Calculated properties

We ran r²SCAN on the (0001) surface plane of Zr9Hg4N6 (space group R-3m) and found that its vacuum work function is 4.3 eV.

We ran PET-OMat-S (machine-learned potential) on Au2YGe2 (space group I4/mmm) (pressure: 9 GPa) and found that its minimum optical phonon frequency ω_min at the Γ point (imaginary modes negative) is 40.07 cm⁻¹.

We ran r²SCAN on Li2U3O15P2 (space group I41/amd) (remark: without LO-TO splitting) and found that its top zone-centre optical mode is 1116 cm⁻¹.

We ran r2SCAN0, of the electrons alone, at long wavelengths on PtBa4O6 (space group R-3c) and found that its Δn is 0.043 and its index of refraction is 2.019.

When Pd20Sr3Si6 (space group Fm-3m) is calculated with r²SCAN, the partial DOS of Sr 4d states at EF per eV and Sr atom is 0.27, the partial DOS of Pd 4d states at EF per eV and Pd atom is 0.22 and the partial DOS of Si 3p states at EF per eV and Si atom is 0.44.

We ran r2SCAN+U on MnCu4Cl6F (space group F-43m) and found that its Cu–F nearest-neighbor distance is 2.14 angstrom, its Cu–Cl nearest-neighbor distance is 2.27 angstrom and its Mn–Cl nearest-neighbor distance is 2.50 angstrom.

When InCu2O4 (space group R-3m) is calculated with r²SCAN, the net magnetization is 0.0 μB/atom.

When AuCl3 (space group P21/c) is calculated with PET-MAD (a learned potential that was trained on r2SCAN), at its own relaxed structure and not DFT's, the volume is 27 Å3/atom. Measurements on it find a volume of 26.81 Å³/atom (diffraction).